compound, space group, system, functional, result, measured
ε-CoSi, -, -, "PBEsol+DMFT at 600 K with a fixed double counting, paramagnetic", "paramagnet's gap by DMFT 0.0 eV; mass enhancement by DMFT 1.31; electronic heat capacity coefficient γ by DMFT, per formula unit 1.0 mJ/(mol K²); largest instantaneous local moment along one axis by DMFT 1.32 μB; paramagnet's largest lasting local moment along one axis by DMFT 0.09 μB", Sommerfeld coefficient = 1.3 mJ/(mol K²)
FeB-type MnB, -, -, "PBEsol+DMFT at 600 K with a fixed double counting, paramagnetic", "paramagnet's gap by DMFT 0.0 eV; mass enhancement by DMFT 3.23; electronic heat capacity coefficient γ by DMFT, per formula unit 21.2 mJ/(mol K²); largest instantaneous local moment along one axis by DMFT 2.27 μB; paramagnet's largest lasting local moment along one axis by DMFT 1.31 μB", "band gap = 0 eV (a metal, no gap), Sommerfeld coefficient = 5.48 mJ/(mol K²)"
Cr2GaC, "P6_3/mmc, No. 194", "double counting: fixed, bands: pbesol, kelvin: 600", "PBEsol+DMFT at 600 K with a fixed double counting, paramagnetic", "paramagnet's gap by DMFT 0.0 eV; mass enhancement by DMFT 1.63; electronic heat capacity coefficient γ by DMFT, per formula unit 15.3 mJ/(mol K²); paramagnet's largest lasting local moment along one axis by DMFT 0.64 μB; largest instantaneous local moment along one axis by DMFT 2.08 μB", "Cr2GaC (Cr2AlC type, P63/mmc): band gap = 0 eV (a metal, no gap), Sommerfeld coefficient = 20.248 mJ/(mol K²) (specific heat)"
V2GeC MAX phase, -, -, "r²SCAN+DMFT at 600 K with a fixed double counting, paramagnetic", "paramagnet's gap by DMFT 0.0 eV; mass enhancement by DMFT 1.20; electronic heat capacity coefficient γ by DMFT, per formula unit 7.3 mJ/(mol K²); largest instantaneous local moment along one axis by DMFT 1.77 μB; paramagnet's largest lasting local moment along one axis by DMFT 0.10 μB", "band gap = 0 eV (MAX phase, a metal, no gap), Sommerfeld coefficient = 19 mJ/(mol K²) (MAX phase, low-temperature heat capacity)"
Nb2SnC MAX phase, -, -, "r²SCAN+DMFT at 600 K with a fixed double counting, paramagnetic", "paramagnet's gap by DMFT 0.0 eV; mass enhancement by DMFT 1.07; electronic heat capacity coefficient γ by DMFT, per formula unit 3.8 mJ/(mol K²); instantaneous local moment by DMFT 1.679 μB; lasting local moment by DMFT 0.03 μB", "band gap = 0 eV (a metal, no gap), Sommerfeld coefficient = 3.148 mJ/(mol K²) (MAX phase, low-temperature heat capacity)"
V2C, "P-3m1, No. 164", -, "r²SCAN+DMFT at 600 K with a fixed double counting, paramagnetic", "paramagnet's gap by DMFT 0.0 eV; mass enhancement by DMFT 1.19; electronic heat capacity coefficient γ by DMFT, per formula unit 2.8 mJ/(mol K²); largest instantaneous local moment along one axis by DMFT 1.74 μB; paramagnet's largest lasting local moment along one axis by DMFT 0.03 μB", "VC0.5 (alloy, orthorhombic, Pbcn): band gap = 0 eV (a metal, no gap), Sommerfeld coefficient = 2.27 mJ/(mol K²)"
LaNi2P2, "I4/mmm, No. 139", "double counting: fixed, kelvin: 600", "PBEsol+DMFT at 600 K with a fixed double counting, paramagnetic", "paramagnet's gap by DMFT 0.0 eV; mass enhancement by DMFT 1.20; electronic heat capacity coefficient γ by DMFT, per formula unit 4.8 mJ/(mol K²); paramagnet's largest lasting local moment along one axis by DMFT 0.00 μB; largest instantaneous local moment along one axis by DMFT 0.98 μB", "LaNi2P2 (I4/mmm): band gap = 0 eV (metallic, no gap); LaNi2P2 (I4/mmm): Sommerfeld coefficient = 7.4 mJ/(mol K²) (at low temperatures, from the heat capacity, on a polycrystal)"
AlB2-type TiB2, "P6/mmm, No. 191", -, "PBEsol+DMFT at 600 K with a fixed double counting, paramagnetic", "paramagnet's gap by DMFT 0.0 eV; mass enhancement by DMFT 1.10; electronic heat capacity coefficient γ by DMFT, per formula unit 1.1 mJ/(mol K²); largest instantaneous local moment along one axis by DMFT 1.56 μB; paramagnet's largest lasting local moment along one axis by DMFT 0.00 μB", "band gap = 0 eV (a metal, no gap), Sommerfeld coefficient = 1.401 mJ/(mol K²)"
Ni3S2, R32, -, "PBEsol+DMFT at 600 K with a fixed double counting, paramagnetic", "paramagnet's gap by DMFT 0.0 eV; mass enhancement by DMFT 1.50; electronic heat capacity coefficient γ by DMFT, per formula unit 7.6 mJ/(mol K²); largest instantaneous local moment along one axis by DMFT 1.04 μB; paramagnet's largest lasting local moment along one axis by DMFT 0.10 μB", "band gap = 0 eV (a metal, no gap), Sommerfeld coefficient = 8.1 mJ/(mol K²) (at low temperatures, by heat-pulse calorimetry)"
Sc6FeTe2, "P-62m, No. 189", "double counting: fixed, kelvin: 600", "PBEsol+DMFT at 600 K with a fixed double counting, paramagnetic", "paramagnet's gap by DMFT 0.0 eV; mass enhancement by DMFT 1.10; electronic heat capacity coefficient γ by DMFT, per formula unit 24.7 mJ/(mol K²); paramagnet's largest lasting local moment along one axis by DMFT 0.40 μB; largest instantaneous local moment along one axis by DMFT 1.87 μB", "Sc6FeTe2 (P-62m): band gap = 0 eV (a metal, no gap), Sommerfeld coefficient = 72.99 mJ/(mol K²) (from 1.9 to 3.5 K, from the heat capacity, on a polycrystal)"
rock-salt TiC, Fm-3m, -, "PBEsol+DMFT at 600 K with a fixed double counting, paramagnetic", "paramagnet's gap by DMFT 0.0 eV; mass enhancement by DMFT 1.05; electronic heat capacity coefficient γ by DMFT, per formula unit 0.7 mJ/(mol K²); largest instantaneous local moment along one axis by DMFT 1.49 μB; paramagnet's largest lasting local moment along one axis by DMFT 0.04 μB", Sommerfeld coefficient = 0.51 mJ/(mol K²) (B1 (NaCl type))
CoTe2, "P-3m1, No. 164", "double counting: fixed, kelvin: 600", "PBEsol+DMFT at 600 K with a fixed double counting, paramagnetic", "paramagnet's gap by DMFT 0.0 eV; mass enhancement by DMFT 1.20; electronic heat capacity coefficient γ by DMFT, per formula unit 3.8 mJ/(mol K²); paramagnet's largest lasting local moment along one axis by DMFT 0.10 μB; largest instantaneous local moment along one axis by DMFT 1.32 μB", "CoTe2 (Pnnm): band gap = 0 eV (a metal, no gap), Sommerfeld coefficient = 12.45 mJ/(mol K²) (below 7 K, from the heat capacity, on a single crystal)"
TlNi2S2, "I4/mmm, No. 139", "double counting: fixed, bands: r2scan, kelvin: 600", "r²SCAN+DMFT at 600 K with a fixed double counting, paramagnetic", "paramagnet's gap by DMFT 0.0 eV; mass enhancement by DMFT 1.43; electronic heat capacity coefficient γ by DMFT, per formula unit 12.7 mJ/(mol K²); paramagnet's largest lasting local moment along one axis by DMFT 0.14 μB; largest instantaneous local moment along one axis by DMFT 1.04 μB", "TlNi2S2 (I4/mmm): band gap = 0 eV (a metal, no gap), Sommerfeld coefficient = 30.55 mJ/(mol K²) (below 6 K, from the heat capacity, on a single crystal)"
tetragonal Ni3P, -, -, "PBEsol+DMFT at 600 K with a fixed double counting, paramagnetic", "paramagnet's gap by DMFT 0.0 eV; mass enhancement by DMFT 1.41; electronic heat capacity coefficient γ by DMFT, per formula unit 7.3 mJ/(mol K²); largest instantaneous local moment along one axis by DMFT 1.00 μB; paramagnet's largest lasting local moment along one axis by DMFT 0.10 μB", "band gap = 0 eV (a metal, no gap), Sommerfeld coefficient = 5.76 mJ/(mol K²) (single crystal)"
cubic SrRuO3, Pm-3m, "double counting: following, bands: pbesol, kelvin: 600", "PBEsol+DMFT at 600 K, paramagnetic", "paramagnet's gap by DMFT 0.0 eV; mass enhancement by DMFT 2.30; electronic heat capacity coefficient γ by DMFT, per formula unit 39.0 mJ/(mol K²); paramagnet's largest lasting local moment along one axis by DMFT 1.07 μB; largest instantaneous local moment along one axis by DMFT 1.79 μB", "SrRuO3 (Pnma): band gap = 0 eV (a metal, no gap), Sommerfeld coefficient = 33 mJ/(mol K²)"
Ti2AlN, P63/mmc, -, "PBEsol+DMFT at 600 K with a fixed double counting, paramagnetic", "paramagnet's gap by DMFT 0.0 eV; mass enhancement by DMFT 1.20; electronic heat capacity coefficient γ by DMFT, per formula unit 5.2 mJ/(mol K²); largest instantaneous local moment along one axis by DMFT 1.55 μB; paramagnet's largest lasting local moment along one axis by DMFT 0.10 μB", "band gap = 0 eV (MAX phase, a metal, no gap), Sommerfeld coefficient = 5.92 mJ/(mol K²) (MAX phase, low-temperature heat capacity)"
tetragonal Mn2B, "I4/mcm, No. 140", "double counting: fixed, bands: pbesol, kelvin: 600", "PBEsol+DMFT at 600 K with a fixed double counting, paramagnetic", "paramagnet's gap by DMFT 0.0 eV; mass enhancement by DMFT 1.75; electronic heat capacity coefficient γ by DMFT, per formula unit 10.3 mJ/(mol K²); paramagnet's largest lasting local moment along one axis by DMFT 0.61 μB; largest instantaneous local moment along one axis by DMFT 2.10 μB", "Mn2B (phase not stated): band gap = 0 eV (a metal, no gap), Sommerfeld coefficient = 13.761 mJ/(mol K²)"
2H-NbSe2, P63/mmc, -, "PBEsol+DMFT at 600 K with a fixed double counting, paramagnetic", "paramagnet's gap by DMFT 0.0 eV; mass enhancement by DMFT 1.21; electronic heat capacity coefficient γ by DMFT, per formula unit 8.5 mJ/(mol K²); instantaneous local moment by DMFT 1.713 μB; lasting local moment by DMFT 0.30 μB", "band gap = 0 eV (2H, a metal, no gap), Sommerfeld coefficient = 20.49 mJ/(mol K²)"
YCoGe, P4/nmm, "double counting: fixed, bands: pbesol, kelvin: 600", "PBEsol+DMFT at 600 K with a fixed double counting, paramagnetic", "paramagnet's gap by DMFT 0.0 eV; mass enhancement by DMFT 1.80; electronic heat capacity coefficient γ by DMFT, per formula unit 15.9 mJ/(mol K²); paramagnet's largest lasting local moment along one axis by DMFT 0.51 μB; largest instantaneous local moment along one axis by DMFT 1.49 μB", "YCoGe (Pnma): band gap = 0 eV (a metal, no gap), Sommerfeld coefficient = 6.6 mJ/(mol K²) (below 10 K, from the specific heat, on a single crystal)"
A15 Nb3Ga, Pm-3n, "double counting: fixed, bands: pbesol, kelvin: 600", "PBEsol+DMFT at 600 K with a fixed double counting, paramagnetic", "paramagnet's gap by DMFT 0.0 eV; mass enhancement by DMFT 1.10; electronic heat capacity coefficient γ by DMFT, per formula unit 18.5 mJ/(mol K²); paramagnet's largest lasting local moment along one axis by DMFT 0.20 μB; largest instantaneous local moment along one axis by DMFT 1.73 μB", "Nb3Ga (Pm-3n): band gap = 0 eV (a metal, no gap), Sommerfeld coefficient = 46 mJ/(mol K²) (by heat capacity)"
V2CAs MAX phase, -, -, "r²SCAN+DMFT at 600 K with a fixed double counting, paramagnetic", "paramagnet's gap by DMFT 0.0 eV; mass enhancement by DMFT 1.21; electronic heat capacity coefficient γ by DMFT, per formula unit 7.7 mJ/(mol K²); largest instantaneous local moment along one axis by DMFT 1.77 μB; paramagnet's largest lasting local moment along one axis by DMFT 0.12 μB", "band gap = 0 eV (MAX phase, a metal, no gap), Sommerfeld coefficient = 11.68 mJ/(mol K²) (MAX phase, low-temperature heat capacity)"
NiPt, "R-3m, No. 166", "double counting: fixed, bands: pbesol, kelvin: 600", "PBEsol+DMFT at 600 K with a fixed double counting, paramagnetic", "paramagnet's gap by DMFT 0.0 eV; mass enhancement by DMFT 2.02; electronic heat capacity coefficient γ by DMFT, per formula unit 20.8 mJ/(mol K²); paramagnet's largest lasting local moment along one axis by DMFT 0.45 μB; largest instantaneous local moment along one axis by DMFT 1.06 μB", "Pt0.5Ni0.5 (alloy, disordered fcc, Fm-3m): band gap = 0 eV (a metal, no gap), Sommerfeld coefficient = 12.81 mJ/(mol K²) (polycrystal, disordered, low-temperature specific heat)"
kotulskite (PdTe), "P6_3/mmc, No. 194", "double counting: fixed, bands: pbesol, kelvin: 600", "PBEsol+DMFT at 600 K with a fixed double counting, paramagnetic", "paramagnet's gap by DMFT 0.0 eV; mass enhancement by DMFT 1.00; electronic heat capacity coefficient γ by DMFT, per formula unit 2.7 mJ/(mol K²); paramagnet's largest lasting local moment along one axis by DMFT 0.00 μB; largest instantaneous local moment along one axis by DMFT 0.75 μB", "PdTe (NiAs type, P63/mmc): band gap = 0 eV (a metal, no gap); PdTe (P63/mmc): Sommerfeld coefficient = 6.3 mJ/(mol K²) (below 10 K, from the heat capacity, on a polycrystal)"
Ti2Co, "Fd-3m, No. 227", -, "PBEsol+DMFT at 600 K with a fixed double counting, paramagnetic", "paramagnet's gap by DMFT 0.0 eV; mass enhancement by DMFT 1.22; electronic heat capacity coefficient γ by DMFT, per formula unit 12.4 mJ/(mol K²); largest instantaneous local moment along one axis by DMFT 1.65 μB; paramagnet's largest lasting local moment along one axis by DMFT 0.19 μB", "band gap = 0 eV (a metal, no gap), Sommerfeld coefficient = 5.85 mJ/(mol K²) (by heat capacity, on a single crystal)"
C14 Laves phase NbCo2, -, -, "PBEsol+DMFT at 600 K with a fixed double counting, paramagnetic", "paramagnet's gap by DMFT 0.0 eV; mass enhancement by DMFT 1.46; electronic heat capacity coefficient γ by DMFT, per formula unit 18.6 mJ/(mol K²); largest instantaneous local moment along one axis by DMFT 1.76 μB; paramagnet's largest lasting local moment along one axis by DMFT 0.38 μB", "NbCo2 (MgCu2 type, Fd-3m): band gap = 0 eV (a metal, no gap), Sommerfeld coefficient = 18.9 mJ/(mol K²)"